- CdSiO3 in P21/c: r2SCAN average volume per atom 13 Å³/atom [experiment: volume 12.62 Å³/atom (293 K, diffraction)]
- Ni2Zr3 in Immm: r2SCAN average volume per atom 18 Å³/atom
- Zn4Cd11CaSe16 in I-42m: r2SCAN+rVV10 average volume per atom 27 Å³/atom
- MoO2Br2 in Cc: r2SCAN+D4 average volume per atom 23 Å³/atom
- ReSSe in P-3m1: optB88-vdW average volume per atom 19 Å³/atom
- NbScO4 in P21/c: HSE06 average volume per atom 12 Å³/atom
- NaCrS2O8 in C2/m: r2SCAN+U average volume per atom 12 Å³/atom
- TiCoCu in Cmcm: r2SCAN average volume per atom 13 Å³/atom